MgTi3Fe8 in R3m / PBEsol (remark: doubtful) / calculated VBM–CBM gap: 0.00 eV
AlC3Ta4 MAX phase / r2SCAN / NN Ta–C separation: 2.16 Å / NN Ta–Al separation: 2.87 Å
Sc3Te (0 1 0) in Cmcm, outermost layer Te, subsurface 2 Sc / r2SCAN / outward relaxation of surface Te atoms relative to the slab center: -0.01 Å
Rb3Ca2RhO6 in C2/m / r2SCAN / ΔEf: -1.86 eV atom⁻¹
ordered SrZn2In1.5Al0.5 in P-4m2 / r2SCAN / spectral reflectance R(λ) at 450 nm: 54 % / spectral reflectance R(λ) at 550 nm: 59 % / spectral reflectance R(λ) at 633 nm: 55 % / spectral reflectance R(λ) at 650 nm: 54 %
CsCl-type HgLi / r2SCAN (remark: metallic, and in good metals electrons carry most of the heat) / B/G: 1.94 / compressional wave velocity: 2.52 km/s / transverse acoustic velocity: 1.39 km/s / average elastic wave velocity vm: 1.55 km/s / Debye temperature: 177 K / minimal lattice thermal conductivity (k_min): 0.43 W/m-K
YCuTe2 in P3m1 / LDA / lowest q = 0 optical phonon frequency ν_opt (minus sign if imaginary): 72.62 cm⁻¹
Ag4HgGe2S7 in Cc / r2SCAN / cell volume per atom: 22.7 Å3/atom; vs experiment: volume = 22.32 Å³/atom (diffraction)
C16H32O4 in P-1 / r2SCAN+rVV10 / cell volume per atom: 7.8 Å3/atom
TiCuZn in P-6m2 / r2SCAN / absolute value of eQV_zz/h at the copper nucleus: 11.7 MHz / highest zero-field quadrupole resonance frequency of the Cu nuclei: 5.84 MHz / EFG Vzz (Zn): 6.42 ×10²¹ V/m² / asymmetry parameter of the electric field gradient at Zn: 0.00 / absolute value of eQV_zz/h at the zinc nucleus: 18.9 MHz / highest zero-field quadrupole resonance frequency of the Zn nuclei: 5.68 MHz
AlSc2 in P63/mmc / r2SCAN / d ln M/d ln V: 0.77 / bulk modulus: 73.2 GPa
O6ScV2 in Cm / r2SCAN+U / first moment of the normalized scandium partial phonon density of states: 238 cm⁻¹ / first moment of the normalized vanadium partial phonon density of states: 344 cm⁻¹ / first moment of the normalized oxygen partial phonon density of states: 439 cm⁻¹
Cl6PuRbTl in P-31c / r2SCAN+rVV10 / cell volume per atom: 33.5 Å3/atom
ordered ZnS0.8Te0.2 in P3m1 / HSE12s / calculated lowest direct bandgap: 1.152 eV
Lu3NiRh2 in P4/mmm / r2SCAN / avg. Bader vol. (Lu): 14.1 Å^3 / avg. Bader vol. (Ni): 20.3 Å^3 / avg. Bader vol. (Rh): 23.4 Å^3
Sr2TmSbO6 in P21/c, (10-1) surface, ending in O over O and O / r2SCAN (remark: 4f levels left out) / calculated forbidden gap width at the crystal surface: 2.71 eV
CdFr2H4 in I4/mmm, under +3.6% shear between [001] and [110] / HISS (remark: without LO-TO splitting) / highest-frequency Γ mode without LO–TO splitting: 1115 cm⁻¹
C12H22N10O8 in P-1 / HSE06 / calculated Eg^dir: 3.26 eV / calculated band gap including spin-orbit coupling: 2.97 eV
BaCoInO4 in C2/c / r2SCAN+U / ΔEf: -1.97 eV atom⁻¹
O3SiTl in P-31m / SevenNet-0 (machine-learned potential) / lowest q = 0 optical phonon frequency ν_opt (minus sign if imaginary): 30.59 cm⁻¹
Ca3MoO6 in R-3 / PBEsol / low-frequency dielectric constant: 16.5
B4MgMn in Cmmm / r2SCAN / 3d-projected electron count per Mn site in the occupied bands: 5.7 / band center ε_3d − EF of occupied Mn states: -3.22 eV / 2p-projected electron count per B site in the occupied bands: 2.8 / band center ε_2p − EF of occupied B states: -5.09 eV
AgPd3Sr2 in P63/mmc / r2SCAN / absolute value of eQV_zz/h at the palladium nucleus: 174 MHz / highest zero-field quadrupole resonance frequency of the Pd nuclei: 51.8 MHz / EFG Vzz (Ag): -13.1 ×10²¹ V/m² / asymmetry parameter of the electric field gradient at Ag: 0.00
O2RbTl in R-3m, carriers: electrons / PBEsol, with HSE06's band energies / acoustic phonon contribution to electron resistivity (to the nearest 5%): 0.00 % / conduction-band density-of-states mass from the HSE06 band structure: 0.30 m0
AsKLi2 in Pmmn, electron transport / r2SCAN + spin-orbit coupling / peak thermoelectric power factor per relaxation time at 300 K: 2.2 ×10¹⁰ W/(m K² s) / peak thermoelectric power factor per relaxation time at 600 K: 6.0 ×10¹⁰ W/(m K² s) / peak thermoelectric power factor per relaxation time at 900 K: 11 ×10¹⁰ W/(m K² s)
Pd3Y4Zn in Pmm2 / r2SCAN / bare conduction-electron plasma energy Ep: 3.30 eV / smallest principal Drude plasma energy ħω_p: 2.39 eV / first (lowest) plasmon energy: 11.96 eV / plasmonic quality factor −ε1/ε2 at 633 nm: 0.29 / total solar absorptance of an opaque surface: 39 % / VLT (10 nm film): 34 %
AgGa2La6 in Immm / r2SCAN / 4s-projected electron count per Ga site in the occupied bands: 1.1 / band center ε_4s − EF of occupied Ga states: -5.83 eV / 4p-projected electron count per Ga site in the occupied bands: 2.1 / band center ε_4p − EF of occupied Ga states: -1.30 eV
ordered In0.25Al0.75P0.5As0.5 in P1, neutral V_Al (site 1 of 3), 32-atom supercell, referenced to the pure elements / PBEsol (remark: doubtful) / E_f: 3.26 eV
matlockite-type BaClF in P4/nmm / r2SCAN / B/G: 2.25 / compressional wave velocity: 4.05 km/s / transverse acoustic velocity: 2.14 km/s / average elastic wave velocity vm: 2.39 km/s / Debye temperature: 249 K / minimal lattice thermal conductivity (k_min): 0.57 W/m-K
Ge4Ni3 in C2/m / r2SCAN / NN Ni–Ge separation: 2.34 Å
Ac2MoO6Y in P21/c / r2SCAN+U / formation energy relative to the convex hull: 11 meV atom⁻¹ / calculated density: 8.11 g/cm³ / DFT+SOC formation energy: -3.375 eV atom⁻¹
CrMnRuSn in F-43m / r2SCAN / μ0M: 0.20 T / spin polarisation at the Fermi level: 84 %